DFT results

HfTi4Al [Cmmm]; r²SCAN; energy above hull (E_hull) 68 meV/atom; cohesion energy 4.92 eV per atom; electronic density of states at the Fermi level N(EF) 1.19 per eV per atom; band value of the electronic specific heat coefficient 16.86 mJ/(mol K²); ρ 6.20 g cm⁻³; formation enthalpy with spin-orbit coupling -0.135 eV per atom
Er5Si4 [Pnma]; r²SCAN; energy above hull (E_hull) 21 meV/atom; electronic density of states at the Fermi level N(EF) 0.68 per eV per atom; band value of the electronic specific heat coefficient 14.40 mJ/(mol K²); ρ 7.85 g cm⁻³; net magnetisation without the 4f contribution 1.07 μB per formula unit [measured: density = 7.983 g/cm³ (X-ray)]
RhCo2NiAl4 [R-3m, rhombohedral]; PBEsol+DMFT; electronic specific-heat coefficient γ 29.592 mJ/(mol K²)
La2Ni17 [R-3m, rhombohedral]; PBEsol+DMFT; electronic specific-heat coefficient γ 206.5 mJ/(mol K²)
PrCd2 [P6/mmm, hexagonal]; r²SCAN; energy above hull (E_hull) 0.0 meV/atom; electronic density of states at the Fermi level N(EF) 0.79 per eV per atom; band value of the electronic specific heat coefficient 5.58 mJ/(mol K²); ρ 7.76 g cm⁻³
thortveitite (scandium disilicate) (Sc2Si2O7) [C2/m, monoclinic]; GGA-PBEsol; direction-averaged CLTE at 300 K 1.952 ppm/K; Grüneisen coefficient at a temperature of 300 K 0.397; isobaric heat capacity Cp at T = 300 K 185.0 J/(mol K); absolute entropy at 298.15 K 165.1 J/(mol K) [measured: linear thermal expansion coefficient = 5.4 10⁻⁶/K (polycrystal, 295 to 1523 K, dilatometry up to 1250 °C)]
FeC6H2O4N2·2H2O [P-1, triclinic]; r2SCAN+rVV10; phonon contribution to the entropy (T = 50 K) 21 J/(mol K); phonon contribution to the entropy (T = 100 K) 67 J/(mol K); phonon contribution to the entropy (T = 200 K) 162 J/(mol K); phonon contribution to the entropy (T = 298 K) 244 J/(mol K); phonon contribution to the entropy (T = 600 K) 456 J/(mol K); phonon contribution to the entropy (T = 1000 K) 659 J/(mol K)
Pr12Pt7In [I4/mcm, tetragonal]; r²SCAN (remark: 4f levels left out); energy above hull (E_hull) 0.0 meV/atom; electronic density of states at the Fermi level N(EF) 0.74 per eV per atom; band value of the electronic specific heat coefficient 34.6 mJ/(mol K²); ρ 9.68 g cm⁻³; formation enthalpy with spin-orbit coupling -0.947 eV per atom
PtCo3Si4 [R3, rhombohedral]; r²SCAN; lowest ω_opt(Γ) (< 0 if imaginary) 119.3 cm-1; direction-averaged CLTE at 300 K 10.15 ppm/K; Grüneisen coefficient at a temperature of 300 K 2.253; isobaric heat capacity Cp at T = 300 K 180.40 J/(mol K); absolute entropy at 298.15 K 196.48 J/(mol K)
La2NiPt [P2_1/m, monoclinic]; r²SCAN; energy above hull (E_hull) 6 meV/atom; cohesion energy 5.31 eV per atom; electronic density of states at the Fermi level N(EF) 0.78 per eV per atom; band value of the electronic specific heat coefficient 7.36 mJ/(mol K²); ρ 9.15 g cm⁻³; formation enthalpy with spin-orbit coupling -0.751 eV per atom
V3Al2C [P4_132, cubic]; r²SCAN; cohesion energy 5.27 eV per atom; electronic density of states at the Fermi level N(EF) 0.52 per eV per atom; band value of the electronic specific heat coefficient 7.32 mJ/(mol K²); ρ 4.97 g cm⁻³
B11 TiAg; PBEsol+DMFT; electronic specific-heat coefficient γ 1.860 mJ/(mol K²)
YRhZn [Cmcm, orthorhombic]; r²SCAN; energy above hull (E_hull) 16 meV/atom; cohesion energy 4.41 eV per atom; electronic density of states at the Fermi level N(EF) 0.51 per eV per atom; band value of the electronic specific heat coefficient 3.60 mJ/(mol K²); ρ 7.59 g cm⁻³
TbMo6Se8 [R-3]; r²SCAN; energy above hull (E_hull) 10 meV/atom; electronic density of states at the Fermi level N(EF) 0.51 per eV per atom; band value of the electronic specific heat coefficient 18.0 mJ/(mol K²); ρ 7.34 g cm⁻³
ScMg2Pd2Zn [Pmc2_1, orthorhombic]; r²SCAN; energy above hull (E_hull) 42 meV/atom; cohesion energy 3.45 eV per atom; electronic density of states at the Fermi level N(EF) 0.51 per eV per atom; band value of the electronic specific heat coefficient 7.26 mJ/(mol K²); ρ 5.78 g cm⁻³
Sc4CoZnAlGa [R3m, rhombohedral], 1/1 SL; PBEsol+DMFT; electronic specific-heat coefficient γ 15.328 mJ/(mol K²)